Simulation summary

| compound | symmetry | lab value | functional | pressure derivative of the highest mode frequency [cm-1/GPa] | mode gamma of the highest-energy phonon | minimum mode Grüneisen parameter for frequencies at or above 50 cm-1 | K<sub>0</sub> [GPa] |
|---|---|---|---|---|---|---|---|
| ReBe<sub>22</sub> | Fd-3m | bulk modulus = 155 GPa (cubic ZrZn22 type, powder, 300 K, high-pressure synchrotron x-ray diffraction) | r2SCAN | 7.3 | 1.11 | 0.05 | 140 |
| Cu<sub>2</sub>Al<sub>2</sub>Te<sub>3</sub>S | C2 | - | r2SCAN+rVV10 | 10.0 | 1.65 | -1.1 | 65 |
| monoclinic Cr3Se4 | C2/m | - | r2SCAN | 4.0 | 0.99 | 0.1 | 70 |
| SrZn<sub>2</sub>O<sub>3</sub> | Immm | - | r2SCAN | 6.2 | 1.41 | 0.3 | 132 |
| pyrochlore Y<sub>2</sub>Mn<sub>2</sub>O<sub>7</sub> | - | - | r2SCAN+U | 6.0 | 1.77 | 0.41 | 205 |
| NaY(CO<sub>3</sub>)F<sub>2</sub> | Pnma | - | r2SCAN | 6.4 | 0.31 | -6.4 | 74 |
| monoclinic niobium ditelluride | C2/m | - | r2SCAN+rVV10 | 3.1 | 0.42 | 0.42 | 37 |
| pyrochlore indium germanate | - | - | r2SCAN | 5.2 | 1.45 | 0.6 | 229 |
| Ti<sub>4</sub>Ge<sub>3</sub>Si | P2<sub>1</sub>/m | - | r2SCAN | 4.6 | 1.65 | 1.3 | 140 |
| cubic BaVO<sub>3</sub> | - | - | r2SCAN+U | 3.1 | 1.18 | 0.9 | 184 |
| Sr6GaN5 | P63/mcm | - | r2SCAN | 9.0 | 0.93 | 0.1 | 67 |